[MEAM (force field)] orthorhombic intermetallic V2Ni in Fmmm (remark: doubtful: it relaxed to a cell whose proportions differ from the given one's by over 8%): volume = 13 Å³/atom
[GGA-PBEsol] monoclinic PdPt3Si4 (palladium platinum silicide) in Cm: volume = 15 Å³/atom
[r²SCAN+rVV10] monoclinic K3HfS3 (potassium hafnium sulfide) in C2/m: volume = 30 Å³/atom
[r²SCAN] monoclinic intermetallic Ba4Au3 in C2/m: volume = 42 Å³/atom
[r²SCAN] YPt2In in P63/mmc: volume = 20 Å³/atom
[r²SCAN] NbAuZn in I4mm: volume = 16 Å³/atom
[r²SCAN] trigonal Zr4Bi2AsP in P-3m1: volume = 23 Å³/atom
[r²SCAN+rVV10] C2H12Br4HgN2O in P21/m: volume = 13 Å³/atom; vs experiment: volume = 13.15 Å³/atom (100 K, diffraction)
[GGA-PBEsol] Zr2N2Se in P63/mmc, at 12 GPa: volume = 14 Å³/atom
[r²SCAN] cubic intermetallic NbMo in Pm-3m: volume = 17 Å³/atom
[r²SCAN] ZnSiN2 in I-42d, at 5 GPa: volume = 10 Å³/atom
[r²SCAN] orthorhombic intermetallic Sr3RhAu2 in Pnma: volume = 29 Å³/atom